First-principles data

crystal & symmetry & experiment & theory & remark & V/N [Å³ per atom] \\
\hline
Ru$_3$AlCo$_3$ & R3m, #160 & - & GGA-PBEsol & not the ground state & 12.3 \\
LiPN$_2$ & I$\bar{4}$2d, #122 & volume = 9.31 Å³/atom (diffraction) & r²SCAN & - & 9.3 \\